Computed values

[DD-RSH-CAM] ScSbSe₃ (P2₁/m), substitutional tellurium on the antimony site (Te_{Sb}): ε(-/+) − Ev = 0.37 eV, Ec − ε(-/+) = 0.87 eV
[r²SCAN+rVV10] InSb: modulus of elasticity in shear = 22.5 GPa, E = 57.9 GPa, Poisson ratio = 0.29, D_calc = 5.67 g/cm³, inverse volume compressibility = 45.7 GPa, A^U = 0.60 [experiment: shear modulus 22.1 GPa (isotropic average of measured elastic constants), Young's modulus 61.9 GPa (zincblende, isotropic polycrystal average), Poisson's ratio 0.298 (isotropic average of measured elastic constants), density 5780 kg/m³ (zincblende, 298 K), bulk modulus 48.1 GPa (single crystal, 0 K, ultrasonic pulses)]
[r²SCAN+rVV10 with HSE06 band edges] Si₂Se₃S (Cm), selenium vacancy (V_{Se}), site 2a at 0.12 0 0.35: E_ZPL (hole capture, initial charge -1) = 2.72 eV, ⟨ħω⟩ (h⁺ capture, initial q = -1) = 26 meV, peak emission energy Eem for hole capture at charge -1 (if radiative) = 2.24 eV
[r2SCAN meta-GGA] LaMg₂Co (Cmcm): size of the Mg NMR quadrupolar coupling CQ = 4.80 MHz, highest ν_NQR(Mg) = 1.37 MHz, Co-site Vzz = -5.22 ×10²¹ V/m², quadrupole asymmetry parameter for cobalt = 0.01, size of the Co NMR quadrupolar coupling CQ = 53.0 MHz, highest ν_NQR(Co) = 11.4 MHz
[r2SCAN meta-GGA] Cu₃AsTe₄ (I4̄2m), -1% uniaxial strain along [100]: V/N = 26.4 A^3/atom
[r2SCAN meta-GGA] VRh₆Ga (P4/mmm): density of states at the Fermi level = 0.75 per eV per atom
[r²SCAN+rVV10] La₃GeN (P4/mbm): La 5d contribution to N(EF) in states per eV per La atom = 0.79, La 4f contribution to N(EF) in states per eV per La atom = 0.077, Ge 4s contribution to N(EF) in states per eV per Ge atom = 0.015, Ge 4p contribution to N(EF) in states per eV per Ge atom = 0.16, N 2p contribution to N(EF) in states per eV per N atom = 0.039
[HSE06 hybrid DFT] RbCrSe₂O₈ (P3̄): ΔHf = -1.27 eV/atom